DFT results

MgAl [Cmcm] was studied in r2SCAN, where its energy above the convex hull equals 39 meV per atom, its E_coh per atom equals 2.63 eV per atom, its DOS at the Fermi level equals 0.37 per eV per atom, its band-structure Sommerfeld coefficient γ_band equals 1.74 mJ/(mol K²) and its volumetric mass density equals 2.21 g cm⁻³.
Within r2SCAN, eta-Zr4Cu2O is found to have an energy above the convex hull of 0.0 meV per atom, an E_coh per atom of 5.75 eV per atom, a DOS at the Fermi level of 0.57 per eV per atom, a band-structure Sommerfeld coefficient γ_band of 9.45 mJ/(mol K²) and a volumetric mass density of 7.31 g cm⁻³.
Within r2SCAN, BaRh5Si3 [Cmcm] is found to have an energy above the convex hull of 94 meV per atom, an E_coh per atom of 5.55 eV per atom, a DOS at the Fermi level of 0.81 per eV per atom, a band-structure Sommerfeld coefficient γ_band of 17.28 mJ/(mol K²) and a volumetric mass density of 8.01 g cm⁻³.
La6SiS3Cl2 [C2/m] was studied in r2SCAN+rVV10, where its energy above the convex hull equals 0.0 meV per atom, its E_coh per atom equals 5.57 eV per atom, its DOS at the Fermi level equals 0.53 per eV per atom, its band-structure Sommerfeld coefficient γ_band equals 15.0 mJ/(mol K²) and its volumetric mass density equals 5.44 g cm⁻³.
Within r2SCAN, Sr2NiPd3Ga4 [P-4m2] is found to have an energy above the convex hull of 46 meV per atom, an E_coh per atom of 3.84 eV per atom, a DOS at the Fermi level of 0.50 per eV per atom, a band-structure Sommerfeld coefficient γ_band of 11.8 mJ/(mol K²) and a volumetric mass density of 7.11 g cm⁻³.
SrCu6Zn6 [Immm] was studied in r2SCAN, where its energy above the convex hull equals 47 meV per atom, its E_coh per atom equals 2.73 eV per atom, its DOS at the Fermi level equals 0.33 per eV per atom, its band-structure Sommerfeld coefficient γ_band equals 10.0 mJ/(mol K²) and its volumetric mass density equals 7.59 g cm⁻³.
Within r2SCAN, BaGa2Al2 [P4/nmm] is found to have an energy above the convex hull of 16 meV per atom, an E_coh per atom of 3.40 eV per atom, a DOS at the Fermi level of 0.20 per eV per atom, a band-structure Sommerfeld coefficient γ_band of 2.35 mJ/(mol K²) and a volumetric mass density of 4.84 g cm⁻³.
WRu3 [P63/mmc] was studied in r2SCAN, where its energy above the convex hull equals 0.0 meV per atom, its E_coh per atom equals 6.77 eV per atom, its DOS at the Fermi level equals 1.00 per eV per atom, its band-structure Sommerfeld coefficient γ_band equals 9.40 mJ/(mol K²), its volumetric mass density equals 14.4 g cm⁻³ and its formation energy with SOC equals -0.046 eV per atom.
Within r2SCAN, Co2Zn [C2/m] is found to have an energy above the convex hull of 83 meV per atom, an E_coh per atom of 3.60 eV per atom, a DOS at the Fermi level of 0.37 per eV per atom, a band-structure Sommerfeld coefficient γ_band of 2.61 mJ/(mol K²) and a volumetric mass density of 8.84 g cm⁻³.
Within r2SCAN, B2 TbMg is found to have an energy above the convex hull of 0.0 meV per atom, a DOS at the Fermi level of 1.31 per eV per atom, a band-structure Sommerfeld coefficient γ_band of 6.18 mJ/(mol K²) and a volumetric mass density of 5.54 g cm⁻³.
SrLaAuSi3 [Fmmm] was studied in r2SCAN, where its energy above the convex hull equals 36 meV per atom, its E_coh per atom equals 4.62 eV per atom, its DOS at the Fermi level equals 0.43 per eV per atom, its band-structure Sommerfeld coefficient γ_band equals 6.12 mJ/(mol K²), its volumetric mass density equals 6.10 g cm⁻³ and its formation energy with SOC equals -0.778 eV per atom.
In experiments on NbTe2 (C2/m), the Sommerfeld coefficient is 3 mJ/(mol K²) and the density is 7.6 g/cm³. Within r2SCAN+rVV10, monoclinic NbTe2 is found to have an energy above the convex hull of 0.0 meV per atom, an E_coh per atom of 4.47 eV per atom, a DOS at the Fermi level of 0.37 per eV per atom, a band-structure Sommerfeld coefficient γ_band of 2.58 mJ/(mol K²), a volumetric mass density of 7.23 g cm⁻³ and a formation energy with SOC of -0.544 eV per atom.
Measurements on Mo5SiB2 (I4/mcm) find a Sommerfeld coefficient of 16.96 mJ/(mol K²) (from the heat capacity) and a density of 8.8 g/cm³ (T2, tetragonal D8). Within r2SCAN, Mo5SiB2 T2 phase is found to have an energy above the convex hull of 3 meV per atom, an E_coh per atom of 6.07 eV per atom, a DOS at the Fermi level of 0.57 per eV per atom, a band-structure Sommerfeld coefficient γ_band of 10.72 mJ/(mol K²) and a volumetric mass density of 8.74 g cm⁻³.
Within r2SCAN, Li4Th3Sn4 [Immm] is found to have an energy above the convex hull of 0.0 meV per atom, an E_coh per atom of 3.97 eV per atom, a DOS at the Fermi level of 0.37 per eV per atom, a band-structure Sommerfeld coefficient γ_band of 9.7 mJ/(mol K²), a volumetric mass density of 7.63 g cm⁻³ and a formation energy with SOC of -0.596 eV per atom.
Within r2SCAN, Mg5Rh4Cu [P4/mmm] is found to have an energy above the convex hull of 24 meV per atom, an E_coh per atom of 3.83 eV per atom, a DOS at the Fermi level of 0.39 per eV per atom, a band-structure Sommerfeld coefficient γ_band of 9.1 mJ/(mol K²) and a volumetric mass density of 6.69 g cm⁻³.
La2Zn7Ge [P-4m2] was studied in r2SCAN, where its energy above the convex hull equals 51 meV per atom, its E_coh per atom equals 2.63 eV per atom, its DOS at the Fermi level equals 0.41 per eV per atom, its band-structure Sommerfeld coefficient γ_band equals 9.6 mJ/(mol K²) and its volumetric mass density equals 6.94 g cm⁻³.
NbRuIr2 [P4/mmm] was studied in r2SCAN, where its energy above the convex hull equals 0.0 meV per atom, its E_coh per atom equals 7.29 eV per atom, its DOS at the Fermi level equals 0.66 per eV per atom, its band-structure Sommerfeld coefficient γ_band equals 6.20 mJ/(mol K²), its volumetric mass density equals 16.34 g cm⁻³ and its formation energy with SOC equals -0.547 eV per atom.
TlEu2S3 [P-3m1] was studied in r2SCAN+rVV10, where its energy above the convex hull equals 0.0 meV per atom, its E_coh per atom equals 4.58 eV per atom, its DOS at the Fermi level equals 1.16 per eV per atom, its band-structure Sommerfeld coefficient γ_band equals 16.38 mJ/(mol K²), its volumetric mass density equals 6.31 g cm⁻³ and its formation energy with SOC equals -1.842 eV per atom.
Within r2SCAN, Ti6ZnC4 [Cmcm] is found to have an energy above the convex hull of 29 meV per atom, an E_coh per atom of 6.28 eV per atom, a DOS at the Fermi level of 0.35 per eV per atom, a band-structure Sommerfeld coefficient γ_band of 9.0 mJ/(mol K²) and a volumetric mass density of 5.08 g cm⁻³.
Within r2SCAN, BaPdGa4 [Pmma] is found to have an energy above the convex hull of 96 meV per atom, an E_coh per atom of 3.40 eV per atom, a DOS at the Fermi level of 0.29 per eV per atom, a band-structure Sommerfeld coefficient γ_band of 4.08 mJ/(mol K²) and a volumetric mass density of 6.67 g cm⁻³.
Within r2SCAN, MnTi4Se8 [F-43m] is found to have an energy above the convex hull of 31 meV per atom, an E_coh per atom of 4.50 eV per atom, a DOS at the Fermi level of 0.48 per eV per atom, a band-structure Sommerfeld coefficient γ_band of 14.8 mJ/(mol K²) and a volumetric mass density of 4.93 g cm⁻³.
Within r2SCAN, Tl2GaCrO6 [C2/m] is found to have an energy above the convex hull of 131 meV per atom, an E_coh per atom of 4.23 eV per atom, a DOS at the Fermi level of 0.02 per eV per atom, a band-structure Sommerfeld coefficient γ_band of 0.6 mJ/(mol K²), a volumetric mass density of 9.30 g cm⁻³ and a formation energy with SOC of -1.460 eV per atom.
Ca2RhZn3Ge4 [P-4m2] was studied in r2SCAN, where its energy above the convex hull equals 87 meV per atom, its E_coh per atom equals 3.38 eV per atom, its DOS at the Fermi level equals 0.36 per eV per atom, its band-structure Sommerfeld coefficient γ_band equals 8.5 mJ/(mol K²) and its volumetric mass density equals 5.96 g cm⁻³.
Li3Ce3TiS8 [R-3m] was studied in r2SCAN, where its energy above the convex hull equals 61 meV per atom, its E_coh per atom equals 4.92 eV per atom, its DOS at the Fermi level equals 0.39 per eV per atom, its band-structure Sommerfeld coefficient γ_band equals 13.8 mJ/(mol K²) and its volumetric mass density equals 3.66 g cm⁻³.